Calculated properties

We ran GGA-PBEsol on InB2N2P (I-4m2) and found that its volume is 10.7 Å3/atom.
When CdInGaGeN4 (I-4) is calculated with MS0, the volume is 13.2 Å3/atom.
We ran r2SCAN+rVV10 on YAlTe2 (Pm) and found that its volume is 26.5 Å3/atom.
We ran r²SCAN on Zr2SiO6 (C2) and found that its volume is 11.3 Å3/atom.
When InAlS3 (Cmc21) is calculated with r2SCAN+rVV10, the volume is 22.3 Å3/atom.
We ran GGA-PBEsol on In3Al2P5 (C2/m) (-1.2% biaxial strain in the (001) plane) and found that its volume is 18.3 Å3/atom.
We ran LDA on TlHBr2 (I4/mcm) and found that its volume is 24.7 Å3/atom.
When WAl2 (P6422) (at 4 GPa) is calculated with LAK, the volume is 15.1 Å3/atom.
We ran LDA on YAlSi (I41md) and found that its volume is 19.3 Å3/atom. Experimentally, YAlSi (Cmcm) has a volume of 19.57 Å³/atom (diffraction).
When C2H12B2N2 (P21/c) (under 6 GPa pressure) is calculated with r2SCAN+D3(BJ), the volume is 5.8 Å3/atom. As measured, C2H12B2N2 (P21/c) at ambient pressure has a volume of 7.55 Å³/atom (100 K, diffraction).
When SC16 GaAs (under uniaxial strain of +1% in the [110] direction) is calculated with HSE, the volume is 21.2 Å3/atom. In the lab, unstrained GaAs (F-43m) shows a volume of 22.59 Å³/atom (diffraction).
When Mg2GaSi (Amm2) is calculated with r²SCAN, the volume is 19.2 Å3/atom.
When ordered Li3Sb0.75As0.25 (Pm-3m) is calculated with GGA-PBEsol, the volume is 16.3 Å3/atom.
We ran SevenNet-0 (machine-learned potential) on ordered Cs0.5K0.5H (R3m) and found that its volume is 28.3 Å3/atom.
We ran r²SCAN on NbRuPt (Cmcm) and found that its volume is 15.5 Å3/atom.
When ScO2 (P-1) (under uniaxial strain of +1% in the [001] direction) is calculated with HSE03, the volume is 11.0 Å3/atom.
We ran rev-vdW-DF2 on Mg2Ge5ZnO8 (P4mm) and found that its volume is 14.2 Å3/atom.
We ran MEAM (force field) on Mn5Co (Cmmm) and found that its volume is 12.1 Å3/atom.
When Cs2SnVBr6 (Fm-3m) is calculated with r2SCAN+U+rVV10, the volume is 34.1 Å3/atom.
When cubic perovskite RbHgF3 (Pm-3m) is calculated with GGA-PBEsol, the volume is 18.8 Å3/atom. Experimentally, it has a volume of 17.86 Å³/atom (diffraction).
When bcc V is calculated with WC, the volume is 13.1 Å3/atom. Measurements on it find a volume of 13.72 Å³/atom (diffraction).
We ran r²SCAN on Rh2AlSi (Cmcm) and found that its volume is 13.4 Å3/atom.
When ordered CsNa0.5Li0.5Te (P-4m2) is calculated with PET-OMat-S (machine-learned potential), the volume is 39.0 Å3/atom.
When a random alloy of AgIn(Te0.625Se0.375)2 (I-42d) is calculated with r2SCAN+rVV10, the volume is 31.1 Å3/atom.
When CoPdAg2In (P3m1) is calculated with mBEEF, the volume is 18.2 Å3/atom.
When Gd2TeO6 (P212121) is calculated with r²SCAN, the volume is 13.7 Å3/atom. In experiments on Gd2TeO6 (P212121), the volume is 13.61 Å³/atom (diffraction).
When Fe2AlSi (Fm-3m) is calculated with r²SCAN, the volume is 10.7 Å3/atom.
We ran r2SCAN+U on Ni3Cr4NbO12 (P1) and found that its volume is 10.0 Å3/atom.
We ran r²SCAN on NbAsP (P2/c) (2/2 SL) and found that its volume is 17.1 Å3/atom.
We ran HSE on BaSr3Mg2As4 (Cm) and found that its volume is 29.9 Å3/atom.
We ran GGA-PBEsol on Fe9CoPt2 (C2/m) (+4.5% biaxial strain in the (001) plane) and found that its volume is 12.7 Å3/atom.
We ran r²SCAN on Nb (Pmma) and found that its volume is 18.1 Å3/atom. In experiments on Nb (Im-3m), the volume is 18.56 Å³/atom (diffraction).